First-principles data

r2SCAN run on MoFeC in Pna21 finished: calculated band gap = 0.00 eV
r2SCAN+U run on orthorhombic V2Mo3O14 in Pna21, No. 33 finished: calculated band gap = 1.79 eV
HSE06 run on tetragonal Cs2AgAuH6 in I4/mmm, No. 139 finished: calculated band gap = 3.26 eV
r2SCAN0 run on tetragonal CdSiP2 in I-42d, No. 122, -1.5% biaxial strain in the (001) plane finished: calculated band gap = 2.97 eV [expt.: unstrained CdSiP2 (chalcopyrite, I-42d): band gap = 2.2 eV (0 K)]
HSE06 run on tetragonal FeInO4 in I41md, No. 109, on the lattice of FeAlO4 finished: calculated band gap = 1.59 eV
HSE06 run on hexagonal WSeS in P-6, No. 174 finished: calculated band gap = 1.25 eV [expt.: WSeS (P3m1): optical gap = 1.84 eV (film, 1 layer, photoluminescence band centre)]
r2SCAN run on Ca3OsN3 in P63/m finished: calculated band gap = 0.00 eV
HSE06 run on rhombohedral Fe3PO7 in R3m, No. 160, on the lattice of Ni3PO7 finished: calculated band gap = 2.90 eV
HSE06 run on CrFe6B2 in Immm finished: calculated band gap = 0.00 eV
HSE06 run on orthorhombic Cs2SeS2 in Cmc21, No. 36 finished: calculated band gap = 2.15 eV
HISS run on tetragonal HfZr2Ru3 in P4/mmm, No. 123 finished: calculated band gap = 0.00 eV
HSEsol run on monoclinic Ga2Si2Se7 in C2/m, No. 12 finished: calculated band gap = 0.56 eV
PBEsol run on monoclinic Cu2MgSiSe2Te2 in C2, No. 5 finished: calculated band gap = 0.76 eV
AM05 run on CdHg3Zn4Se8 in P3m1, +1.6% biaxial strain in the (10-10) plane finished: calculated band gap = 0.00 eV
HSE06 run on monoclinic Cu3(TeO3)2I2 in C2/m, No. 12 finished: calculated band gap = 2.57 eV
HSE06 run on monoclinic FeRuGa in Pm, No. 6 finished: calculated band gap = 0.00 eV
HSE06 run on orthorhombic Zn2Hg2SSe2Te in Amm2, No. 38 finished: calculated band gap = 0.68 eV
HSE06 run on orthorhombic Ca2MnCrN4 in Pmmn, No. 59 finished: calculated band gap = 1.03 eV
r2SCAN run on monoclinic Sc3OsC4 in C2/m, No. 12 finished: calculated band gap = 0.00 eV
r2SCAN+U run on trigonal ZnCoIrO6 in P-31c, No. 163 finished: calculated band gap = 0.00 eV
HSE06 run on tetragonal Rb2HfIBr5 in I4mm, No. 107, +1.5% shear strain between [110] and [001] finished: calculated band gap = 3.79 eV
HSE06 run on hexagonal MgY2SnO6 in P-6m2, No. 187 finished: calculated band gap = 2.55 eV
HSE06 run on triclinic Al3SiCP2N in P1, No. 1 finished: calculated band gap = 0.57 eV
HSE06 run on orthorhombic K3AgGe4 in Pmmn, No. 59 finished: calculated band gap = 1.30 eV
HSE06 run on ZrW2AlC2 in P63/mmc, on the lattice of ZrTa2AlC2 finished: calculated band gap = 0.00 eV
r2SCAN run on monoclinic Fe3Pd2SiSe12 in C2/c, No. 15 finished: calculated band gap = 0.00 eV
HSE06 run on triclinic C17H15IO2S in P-1, No. 2 finished: calculated band gap = 3.50 eV
HSE06 run on monoclinic CsMgFeH7 in C2, No. 5 finished: calculated band gap = 3.61 eV
HSE06 run on Cu2GeS3 in P31m finished: calculated band gap = 0.00 eV [expt.: Cu2GeS3 (Cc): band gap = 1.65 eV (powder, 295 K, quantum-efficiency edge)]
LDA run on monoclinic Ca2LaBiO6 in C2/m, No. 12 finished: calculated band gap = 1.48 eV
HSE06 run on trigonal Cs3HgZn2F9 in P-3m1, No. 164 finished: calculated band gap = 4.20 eV
HSE06 run on cubic Na2LiCoH6 in Fm-3m, No. 225 finished: calculated band gap = 4.58 eV